Simulation summary

Crystal & Symmetry & System & measured & Functional & Remark & Volume [Å³/atom] \\
\hline
AgAuBa & C2/m, monoclinic & - & - & SevenNet-l3i5 (machine-learned potential) & - & 30.0 \\
C$_{15}$H$_{10}$O$_{2}$ & P$\bar{1}$, triclinic & at 2 gigapascals & C15H10O2 (P-1) at ambient pressure: volume 9.78 Å³/atom (296 K, diffraction) & rVV10 & doubtful: the cell isn't fully relaxed & 8.4 \\
Cd$_{5}$Mg$_{3}$Se$_{4}$Te$_{4}$ & R3m, rhombohedral & - & - & DFT (r2SCAN) & - & 31.2 \\
AgCr$_{4}$InSe$_{8}$ & F$\bar{4}$3m, cubic & - & - & DFT (r2SCAN) & - & 22.4 \\
KS$_{2}$Sc & R$\bar{3}$m, rhombohedral & - & volume 22.76 Å³/atom (292 K, diffraction) & WC & - & 22.4 \\
OsCl$_{4}$ (osmium(IV) chloride) & Cmmm, orthorhombic & +1% (001) biaxial strain & - & PET-OMat-S+D3(BJ) (machine-learned potential) & - & 23.8 \\
BiSSbTe$_{2}$ & P2/m, monoclinic & - & - & PET-MAD-S 1.6+D3(BJ) (machine-learned potential) & - & 30.7 \\
SSb$_{4}$Sc$_{5}$ & I4/mmm, tetragonal & - & - & DFT (r2SCAN) & - & 24.0 \\
Fe$_{6}$Sn$_{6}$Zr & P6/mmm, hexagonal & - & - & DFT (r2SCAN) & - & 17.1 \\
BiBO$_{3}$ (bismuth orthoborate) & R$\bar{3}$c, rhombohedral & - & BiBO3 (P21/c): volume 13.07 Å³/atom (diffraction) & r²SCAN+rVV10 & - & 12.9 \\
AsB$_{3}$Bi$_{4}$In$_{2}$ & R3m, rhombohedral & - & - & MACE-MPA-0 (machine-learned potential) & - & 24.7 \\
CrF$_{6}$GeMn & Cc, monoclinic & - & - & r²SCAN+U & - & 15.6 \\
CaLaNi$_{2}$Si$_{4}$ & Amm2, orthorhombic & - & - & PET-OMat-S (machine-learned potential) & - & 17.5 \\
Br$_{2}$CaHg & R$\bar{3}$m, rhombohedral & - & - & PET-OMat-S (machine-learned potential) & - & 41.6 \\
AsSeZr & C2/m, monoclinic & - & - & r²SCAN+rVV10 & - & 20.3 \\
BaCaFeO$_{5}$Sr & Imm2, orthorhombic & - & - & hybrid DFT (HSE06) & - & 14.1 \\
WSe$_{3}$ (tungsten triselenide) & Im$\bar{3}$, cubic & - & - & GFN1-xTB (tight binding) & - & 20.6 \\
CCl$_{2}$HfZr & P3m1, trigonal & - & - & r²SCAN+rVV10 & - & 18.0 \\
YbFe2Ge2 & I4/mmm & - & - & DFT (r2SCAN) & - & 16.6 \\
Ba$_{2}$SnTe$_{3}$ & P$\bar{3}$m1, trigonal & - & - & r²SCAN+rVV10 & - & 39.4 \\
CdI2-type hafnium(IV) telluride & - & - & - & rev-vdW-DF2 & - & 29.9 \\
CoAl (cobalt monoaluminide) & P6/mmm, hexagonal & - & - & DFT (PBEsol) & - & 13.6 \\
AgCl$_{6}$CsFe & C2, monoclinic & - & - & r²SCAN+U+rVV10 & - & 31.0 \\
Ti3Cu2 & I4/mmm & - & - & DFT (r2SCAN) & - & 14.7 \\